First-principles data

Calculations on Mg3(TeO3)2Br2 [C2/m] with r²SCAN+rVV10 yield an average Bader volume per Mg atom of 5.4 Å³, an average Bader volume per Te atom of 20.3 Å³, an average Bader volume per Br atom of 39.0 Å³ and an average Bader volume per O atom of 15.9 Å³. With r²SCAN+rVV10, we obtain for Zr0.51Si0.49O1.15N0.567 glass (remark: a learned potential made the glass) a density of 4.25 g cm⁻³. Measurements on CsNbO3 (P21/c) find a volume of 18.67 Å³/atom (diffraction). Calculations on caesium niobate [R3m] with DFT (PBEsol) yield a V/N of 14.8 Å³ per atom. Calculations on the La-Co-Au compound La12Co6Au [Im-3] with r²SCAN + SOC yield a μ_orb of Co (spins ∥ c) of 0.039 μ_B and an orbital moment μ_L of Co for spins parallel to the a axis of 0.040 μ_B. With r²SCAN+rVV10, we obtain for C10H18F6N4Si [P21/c] a minimum H–C interatomic distance of 1.08 Å, a minimum N–C interatomic distance of 1.33 Å and a minimum Si–F interatomic distance of 1.69 Å. With r²SCAN+rVV10+SOC, we obtain for CsCdP [P63/mmc] an electron band mass of 0.09 m₀. Calculations on the nickel chromium sulfide NiCr5S8 [P2/m] (absolute temperature 300 K) with DFT (r2SCAN) (remark: metallic, and in good metals electrons carry most of the heat; the lattice part leaves out scattering by electrons, so may be too high) yield a lattice thermal conductivity of 5.2 W/(m K), a lattice thermal conductivity κ_pure of isotopically pure material of 5.2 W/(m K), a lattice thermal conductivity at a grain size of 100 nm of 3.7 W/(m K), a phonon thermal diffusivity of 2.3 mm²/s, a constant-volume heat capacity of 2.21 MJ/(m³ K) and a heat-capacity-weighted relative anharmonic linewidth (% of phonon frequency) of 1.5. Calculations on a substitutional Fe impurity at the Dy site in dysprosium(III) oxide [#164] (in the growth limit that most favours this defect) with r²SCAN with HSE06 band edges yield an E_form at the VBM (q = -3) of 14.27 eV. Calculations on the ytterbium aluminum germanide YbAl2Ge2 [P-3m1] with DFT (r2SCAN) yield a DOS(E_F) of 0.36 per eV per atom. With DFT (r2SCAN), we obtain for the Hf-Ti-Fe compound Hf2Ti3Fe [R-3m] a DOS within ~0.2 eV of E_F of 0.990 states/eV per atom. With r²SCAN shifted to the HSE06 gap, we obtain for the silver copper oxide Ag2Cu2O3 [I41/amd] a calculated onset energy in excess of the band gap E_g of 0.18 eV, a direct absorption onset at α = 10 μm⁻¹ of 2.65 eV, a 589 nm absorption coefficient due to k-conserving transitions of 0.00 per μm and an ideal solar cell efficiency for a 0.5 μm thick absorber with direct absorption only of 13.3 %. With DFT (PBEsol), we obtain for the gallium lutetium aluminum sulfide Ga2LuAlS6 [R3] a direction-averaged hole mass m_h (harmonic mean) of 0.891 m₀, a G_H of 29.24 GPa, an isotropic Young's modulus in the Voigt–Reuss–Hill (VRH) scheme of 78.82 GPa, a second-order elastic constant C11 of 139.1 GPa and a second-order elastic constant C12 of 78.28 GPa.